Q: What does DFT-r2SCAN give for CaPtPb2O6 in Cmmm (at 7.5 GPa) (remark: without LO-TO splitting)?
A: The highest Γ-point phonon frequency is 664 cm^-1.

Task: estimate the DFT-PBEsol result for LiNaSe2Zn in P3m1, No. 156 (remark: without LO-TO splitting).
Answer: highest Γ-point phonon frequency 386 cm^-1

Q: What does EAM (force field) give for Mg$_{4}$Al in Immm (remark: without LO-TO splitting)?
A: The highest Γ-point phonon frequency is 268 cm^-1.

Q: What does PET-OMat-S (machine-learned potential) give for Mn$_{5}$Si in Cmmm (remark: without LO-TO splitting)?
A: The highest Γ-point phonon frequency is 368 cm^-1.

Q: What does Stillinger-Weber (force field) give for CdHg$_{3}$Te$_{4}$ in I$\bar{4}$2m (under 1 GPa) (remark: without LO-TO splitting)?
A: The highest Γ-point phonon frequency is 191 cm^-1.

Task: estimate the r2SCAN+rVV10 result for K3LuSb2 in Ibam, No. 72 (remark: without LO-TO splitting).
Answer: highest Γ-point phonon frequency 157 cm^-1

Task: estimate the DFT-r2SCAN result for KLi2F3 in Immm (+0.8% biaxial strain in the (010) plane) (remark: without LO-TO splitting).
Answer: highest Γ-point phonon frequency 476 cm^-1

Task: estimate the DFT-r2SCAN result for Mo$_{2}$RhCu in Pmmm (remark: without LO-TO splitting).
Answer: highest Γ-point phonon frequency 240 cm^-1

Q: What does DFT-r2SCAN give for In$_{5}$N$_{3}$As$_{2}$ in R$\bar{3}$m (remark: without LO-TO splitting)?
A: The highest Γ-point phonon frequency is 427 cm^-1.

Task: estimate the DFT-HSE06 result for Al$_{2}$In$_{2}$PAsSb$_{2}$ in Fmm2 (+1% uniaxial strain parallel to [100]) (remark: without LO-TO splitting).
Answer: highest Γ-point phonon frequency 359 cm^-1

Q: What does PET-OMat-S (machine-learned potential) give for TaCu$_{2}$Al in P4/mmm (remark: without LO-TO splitting)?
A: The highest Γ-point phonon frequency is 280 cm^-1.

Task: estimate the r2SCAN+U result for marokite-type trimanganese tetroxide (remark: without LO-TO splitting).
Answer: highest Γ-point phonon frequency 649 cm^-1
As measured, Mn3O4 (tetragonal spinel, I41/amd) has a highest zone-centre phonon of 660 cm⁻¹ (single crystal, 300 K, Raman scattering).

Q: What does r2SCAN+U give for cobalt(III) fluoride (CoF$_{3}$) in C2/c (remark: without LO-TO splitting)?
A: The highest Γ-point phonon frequency is 623 cm^-1.

Task: estimate the DFT-PBEsol result for Au$_{3}$CuAg$_{2}$ in C2/m (uniaxial ε_[010] = +3%, ε$_{⊥}$ = 0) (remark: without LO-TO splitting).
Answer: highest Γ-point phonon frequency 167 cm^-1

Task: estimate the PET-OMat-S (machine-learned potential) result for W$_{2}$IrNi in Pmm2 (+1.5% uniaxial strain parallel to [100]) (remark: without LO-TO splitting).
Answer: highest Γ-point phonon frequency 210 cm^-1

Q: What does DFT-PBEsol give for TiTa3 in P4/mmm (remark: without LO-TO splitting)?
A: The highest Γ-point phonon frequency is 220 cm^-1.

Task: estimate the r2SCAN+rVV10 result for Pb$_{2}$CdO$_{2}$Cl$_{2}$ in C2/m (remark: without LO-TO splitting).
Answer: highest Γ-point phonon frequency 478 cm^-1

Q: What does PET-OMat-S (machine-learned potential) give for NbTi$_{2}$Si$_{3}$C$_{6}$ in P3m1 (remark: without LO-TO splitting)?
A: The highest Γ-point phonon frequency is 772 cm^-1.

Q: What does SevenNet-l3i5 (machine-learned potential) give for Co$_{2}$RuNi$_{2}$Al$_{5}$ in P4mm (remark: without LO-TO splitting)?
A: The highest Γ-point phonon frequency is 358 cm^-1.

Task: estimate the DFT-r2SCAN result for Fr2RbK3H6 in Cm (remark: without LO-TO splitting).
Answer: highest Γ-point phonon frequency 760 cm^-1

Task: estimate the PET-OMAD-S (machine-learned potential) result for Sr$_{2}$RuGa in R3m (remark: without LO-TO splitting).
Answer: highest Γ-point phonon frequency 253 cm^-1

Task: estimate the DFT (LDA) result for SnSe2 in I4/mmm (remark: without LO-TO splitting).
Answer: highest Γ-point phonon frequency 160 cm^-1

Q: What does DFT-r2SCAN give for TiRu$_{2}$Ge in P4/mmm (remark: without LO-TO splitting)?
A: The highest Γ-point phonon frequency is 263 cm^-1.

Task: estimate the MACE-MPA-0+D3(BJ) (machine-learned potential) result for AuInTe2 in I-42m (remark: without LO-TO splitting).
Answer: highest Γ-point phonon frequency 195 cm^-1